Simulation summary

Ni₃P(110) on a KH(100) substrate was studied in r²SCAN+rVV10, where its shortest distance across equals 1.60 Å and its interface dipole equals 4.00 eV.
CuAuSe₂S₂ (P2₁/m) (for T = 300 K) was studied in r²SCAN, where its lattice thermal conductivity (a) equals 2.5 W/(m K), its lattice thermal conductivity (b) equals 5.7 W/(m K) and its lattice thermal conductivity (c) equals 6.6 W/(m K).
Ti on Sn's site in Ba2TiSnO6 (Fm-3m) was studied in r²SCAN with HSE06 band edges (remark: further charges may be stable), where its emission width at 300 K (hole capture at charge -1) equals 0.50 eV.
Within r²SCAN, La₃CuZn₂ (Cmmm) is found to have a permittivity at 633 nm (ε1) of -3.3 and a permittivity at 633 nm (ε2) of 20.
Within r²SCAN, Gd₅Ru₂O₁₂ (C2/m) is found to have an energy above hull of 0.0 meV/atom, a cohesive energy of 6.44 eV/atom and a density of 7.59 g/cm³.
Within r²SCAN, Al(IO₃)₃ (aluminium iodate) (P6₃) (for T = 600 K) is found to have a cubic forces at classical thermal displacements percent of harmonic of 22, a four phonon percent of heat carrying phonons scattering of 13 and a tunnelling percent of conductivity of 32.
Sr₃Ir₄Ge₄ (Immm) was studied in r²SCAN, where its unscreened plasma energy of free electrons equals 3.02 eV, its least unscreened plasma energy over polarisations equals 2.16 eV, its lowest plasmon equals 14.50 eV, its plasmonic quality −ε1/ε2 at 633 nm equals 0.02, its sunlight absorbed by an opaque piece equals 46 % and its daylight through a 10 nm film equals 28 %.
Within GGA-PBEsol, B substituting for Ge (site 1 of 6) in SnGe11 (P-4m2) (1 in 44) is found to have a computed gap between filled and empty levels of 0.000 eV.
K₂Mg(H₂P₂O₇)₂·2H₂O (P-1) was studied in r²SCAN, where its electrons per atom (filled shells, K 3p) equals 6.0, its band centre from the valence band top (filled shells, K 3p) equals -10.69 eV, its electrons per atom (filled shells, H 1s) equals 0.4, its band centre from the valence band top (filled shells, H 1s) equals -6.70 eV, its electrons per atom (filled shells, P 3p) equals 1.1 and its band centre from the valence band top (filled shells, P 3p) equals -5.07 eV.
B20 nickel monosilicide (for T = 300 K) was studied in r²SCAN, where its frequency below which heat is carried (50%) equals 87 cm-1 and its frequency below which heat is carried (90%) equals 160 cm-1.
VFeCoAg (Pmmm) was studied in MVS (remark: doubtful), where its density of states within about 0.2 eV of the Fermi level equals 0.860 states/eV per atom, its mean Fermi velocity equals 2.067 10⁵ m/s, its spin polarisation near the Fermi level equals -63.98 % and its largest spin moment on one atom equals 2.550 μB.
SrCoAsO₆ (P312) was studied in r²SCAN+U and HSE06, where its largest longitudinal e equals 0.09 C/m², its largest longitudinal d equals 0.6 pC/N, its largest shear d equals 1.2 pC/N, its size of hydrostatic d equals 0.0 pC/N, its largest longitudinal g equals 4.0 mV m/N and its largest thickness coupling k2 equals 0.0 %.
Al on Zn's site in CuZn2GaS4 (I-42m) was studied in DD-RSH-CAM, where its transition level above valence band (+1/0) equals 3.33 eV, its transition level below conduction band (+1/0) equals 0.03 eV, its transition level above valence band (0/-1) equals 3.34 eV and its transition level below conduction band (0/-1) equals 0.02 eV.
Within r²SCAN+rVV10, glassy aluminum yttrium oxynitride (Y/(Al+Y) = 0.5, N/(N+O) = 0.29) (remark: a learned potential made the glass) is found to have a mean Born charge (Al) of 2.53 e, a mean Born charge (N) of -2.58 e, a mean Born charge (O) of -2.25 e and a mean Born charge (Y) of 3.61 e.
Within r²SCAN + SOC, electrons in Er2O2Se (P-3m1) is found to have a Seebeck coefficient at 900 K (doping 1e+18 per cm³) of -656 μV/K, a Seebeck coefficient at 900 K (doping 1e+19 per cm³) of -458 μV/K, a Seebeck coefficient at 900 K (doping 1e+20 per cm³) of -266 μV/K and a Seebeck coefficient at 900 K (doping 1e+21 per cm³) of -105 μV/K.
Within HSE06 + SOC, an In₀.₁₈₇₅Al₀.₈₁₂₅Sb/AlAs₀.₁₈₇₅Sb₀.₈₁₂₅ heterostructure, coherently strained to (001)-oriented InAs is found to have an electron barrier from the first layer into the second of -0.064 eV, a hole barrier from the first layer into the second of 0.265 eV, a computed first layer's gap of 1.271 eV and a computed second layer's gap of 1.472 eV.
Within r²SCAN, Cu₅Ge₂Se₇ (C2) is found to have an elastic constant (C46) of -0.5 GPa.
Within PBE0, TiS3 (P21/m) (on the r2SCAN+rVV10 structure) is found to have a computed band gap of 1.78 eV. In the lab, it shows a band gap of 1.07 eV (optical absorption).
TiCrPt₆ (P4/mmm) was studied in r²SCAN + SOC, where its spin magnetisation equals 0.32 T.
pseudocubic Si₃P₄ (P-43m) (for T = 300 K) was studied in r²SCAN, where its cubic forces at classical thermal displacements percent of harmonic equals 15, its four phonon percent of heat carrying phonons scattering equals 4 and its tunnelling percent of conductivity equals 0.00.
BaCrTeO₆ (C2) was studied in r²SCAN, where its density equals 5.16 g/cm³, its energy above competing phases equals 30 meV/atom and its cohesive energy equals 4.81 eV/atom.
Within r²SCAN + SOC, C₁₀H₁₇NO₃ (P2₁) is found to have a r2SCAN gap with the coupling of 5.36 eV.
HgCdCl4 (C2/m) was studied in r²SCAN+rVV10, where its electron mass within layers equals 0.41 m_e, its electron density of states mass equals 0.43 m_e, its effective density of conduction states at 300 K equals 7.1e+18 per cm³, its distance to the next conduction band equals 1.69 eV, its hole mass equals 2.0 m_e and its hole mass within layers equals 1.7 m_e.
A Mo_Bi⁰ center in MoBiF₆ (R-3) (32 atoms/cell) was studied in PBEsol+DMFT, where its largest lasting moment of a d shell in the paramagnet equals 2.882 μB and its largest instantaneous moment of a d shell equals 2.973 μB.